Computed values

Sr2MgGa3Al4 in P-4m2
functional: r2SCAN meta-GGA
Fermi-level density of states: 0.21 per eV per atom

B2 InRh, (110) face
functional: RPBE
adsorption energy of atomic hydrogen at the GGA-RPBE level: -0.23 eV
ΔE_ads(OH) at the RPBE level: 0.43 eV
DFT-RPBE adsorption energy of atomic hydrogen minus that of OH: -0.66 eV

monoclinic Ga3La6Ru in P2_1/c
functional: r2SCAN meta-GGA
ωp: 1.68 eV
root-mean-square Fermi velocity: 2.08 ×10⁵ m/s
ρλ: 39.8 ×10⁻¹⁶ Ω m²
minimum plasma energy ħω_p: 1.55 eV
maximum plasma frequency: 1.76 eV
resistivity scaling figure of merit ρλ for the best axis: 37.7 ×10⁻¹⁶ Ω m²

TiO2 (110) (P4_2/mnm)/Si2N2O (110) (Cmc2_1) interface
functional: r2SCAN+rVV10 with HSE06 band edges
valence band offset of TiO2 with respect to Si2N2O: -1.31 eV
conduction band offset of TiO2 with respect to Si2N2O: -4.58 eV

La2SbSe in Fd-3m
functional: HSE06 hybrid DFT
electronic DOS in a window of about ±0.4 eV centered on the Fermi energy: 0.319 states/eV per atom

orthorhombic AlBeNa3O8Si2 in P2_12_12, (011) face, outermost layer 2 O, subsurface Be
functional: r2SCAN meta-GGA
surface energy: 1.06 J/m²

Co2FeNi3 in P4/mmm
functional: DFT (PBEsol)
cell volume per atom: 10.5 Å³/atom

trigonal Cl6CsPbTb in P312
functional: r2SCAN+rVV10
mh* (ab plane): 5.9 m_e
c-axis hole effective mass: 20 m_e

orthorhombic LaMg2N4Nb in Pmn2_1, Zr_La
functional: r2SCAN with HSE06 band edges
remark: further charges may be stable
ε(1+/0) − Ev: 2.91 eV

monoclinic H3O8PRb2Se in Pc, p-type transport
functional: r2SCAN + spin-orbit coupling
remark: The holes are so heavy that they may hop rather than move in bands, which the calculation assumes
300 K Seebeck coefficient when doped to 1e+18 carriers per cubic centimeter: 732 uV/K
300 K Seebeck coefficient when doped to 1e+19 carriers per cubic centimeter: 534 uV/K
300 K Seebeck coefficient when doped to 1e+20 carriers per cubic centimeter: 335 uV/K
300 K Seebeck coefficient when doped to 1e+21 carriers per cubic centimeter: 137 uV/K

C1b AuMnSb
functional: r2SCAN meta-GGA
cell volume per atom: 22.0 Å³/atom
experimental value: volume 21.58 Å³/atom (diffraction)

cubic BeCd3S4 in P-43m
functional: r2SCAN meta-GGA
C11: 88.3 GPa
C12: 57.7 GPa
C44: 32.9 GPa

rhombohedral Mg8Mn3O11 in R-3m
functional: Boltzmann equation in r2SCAN+U
mean fractional linewidth ⟨Γ/ω⟩ at T = 300 K from the r2SCAN+U phonon Boltzmann equation: 1.50 %

monoclinic Rb3Sc2Te6U in C2/m
functional: r2SCAN+rVV10
valence band effective density of states Nv at 300 K: 2.2e+20 cm⁻³
valence-band separation Ev1 − Ev2 within the VBM spin channel: 0.00 eV
absolute energy difference between the majority- and minority-spin VBMs: 1.14 eV

Ti4Te5S in C2/m
functional: r2SCAN meta-GGA
number of electrons in occupied 3d states per Ti atom: 3.0
normalized first moment of the occupied Ti 3d projected density of states about EF: -2.21 eV
number of electrons in occupied 5s states per Te atom: 1.8
normalized first moment of the occupied Te 5s projected density of states about EF: -11.32 eV
number of electrons in occupied 5p states per Te atom: 4.4
normalized first moment of the occupied Te 5p projected density of states about EF: -2.93 eV

tetragonal BeGe2P4Pb in I-4, keeping the BeCdGe2P4 lattice
functional: MACE-MPA-0 (machine-learned potential)
lowest q = 0 optical phonon frequency ν_opt (minus sign if imaginary): 27.50 cm^-1

rhombohedral K6O6Pa in R-3
functional: r2SCAN meta-GGA
valence band effective density of states Nv at 300 K: 1.7e+21 cm⁻³
valence-band separation Ev1 − Ev2 within the VBM spin channel: 0.00 eV
absolute energy difference between the majority- and minority-spin VBMs: 0.25 eV

Hf3Zr3AlBi2 in P-62m
functional: r2SCAN meta-GGA
volume-normalized absorption cross section of a small nanosphere in water (400–700 nm): 14 μm²/μm³
volume-normalized absorption cross section of a small nanosphere in water (700–1350 nm): 3.8 μm²/μm³

CaAgSb in Pnma, (010) surface, 4.6 Å film
functional: HSE12
surface electron affinity: 3.04 eV

hexagonal Cd2Gd in P6/mmm
functional: r2SCAN meta-GGA
gadolinium electric field gradient (Vzz): -6.25 ×10²¹ V/m²
Gd quadrupolar asymmetry parameter ηQ: 0.00
unsigned quadrupole coupling constant (QCC) of Gd: 192 MHz
highest Gd NQR frequency: 95.9 MHz
cadmium electric field gradient (Vzz): 13.0 ×10²¹ V/m²
Cd quadrupolar asymmetry parameter ηQ: 0.00

Ba2In2O5 in Ima2
functional: r2SCAN meta-GGA
ν of the strongest IR band: 273 cm^-1
integrated molar absorption coefficient of the strongest IR band: 829 km/mol
combined IR intensity of all vibrational modes: 5927 km/mol
highest polar LO phonon frequency: 630 cm^-1

AlCV2 MAX phase in P6_3/mmc, Si_C, 1-in-8 replacement
functional: HSE06 hybrid DFT
remark: doubtful: it includes the strain energy of another functional's geometry
energy of substitution: 4.34 eV

cubic Ca6FNSn2 in Fm-3m
functional: r2SCAN meta-GGA
elastic shear modulus: 42.8 GPa
tensile modulus: 100 GPa
Poisson's coefficient ν: 0.17
theoretical density: 3.63 g/cm^3
bulk modulus B: 50.5 GPa
AU: 0.04

tetragonal O10RhSi4 in P4/ncc
functional: HSE06+D3
theoretical density: 2.974 g/cm^3
avg. NN distance rNN: 1.627 angstrom
unit-cell edge length a: 7.372 angstrom
c: 15.42 angstrom
mean Rh-site bond distance (CN = 4): 1.861 angstrom

tetragonal CaSbY in I4/mmm
functional: r2SCAN+rVV10
ωp: 2.34 eV
root-mean-square Fermi velocity: 3.33 ×10⁵ m/s
ρλ: 32.8 ×10⁻¹⁶ Ω m²
minimum plasma energy ħω_p: 1.05 eV
maximum plasma frequency: 2.77 eV
resistivity scaling figure of merit ρλ for the best axis: 23.8 ×10⁻¹⁶ Ω m²

trigonal Mg2O3V in P-3m1
functional: HSE06, on the structure from r2SCAN+U, of the electrons alone, at long wavelengths
optical birefringence: 0.127
optical refractive index: 1.931

monoclinic Se2Te in C2, isolated sheet, number of layers: 2
functional: HSE06+D3
cleavage energy Ecl: 0.24 J/m²

orthorhombic Ga2PbS4 in Fddd
functional: r2SCAN shifted to the HSE06 gap + spin-orbit coupling
na(589 nm): 2.77
b-axis refractive index at 589 nm: 2.89
c-axis refractive index at 589 nm: 2.79

MnO3V-II
functional: r2SCAN meta-GGA
remark: the magnetic order is undecided
highest magnetic moment on any atom: 4.01 μ_B
saturation magnetization: 1.43 T
Fermi-level spin polarization magnitude: 100 %
energy of the lowest non-ferromagnetic order relative to the ferromagnetic state: 1.1 meV per magnetic atom

tetragonal AlMoSb in I4mm
functional: r2SCAN meta-GGA
absorptive part of the interband relative permittivity at 3 eV: 22
absorptive part of the interband relative permittivity at 5 eV: 22

rhombohedral AlBiMg2O6 in R3
functional: r2SCAN meta-GGA
ion-clamped dielectric constant: 4.24
ionic dielectric constant ε_ion: 7.71
optical refractive index: 2.06
optical birefringence: 0.022
sub-gap reflectivity R: 0.120
electronic polarisability: 13.1 Å³ per formula unit

Cd2Zn3STe4 in R3m
functional: Stillinger-Weber (force field)
remark: without LO-TO splitting
highest Γ-point phonon frequency: 387 cm^-1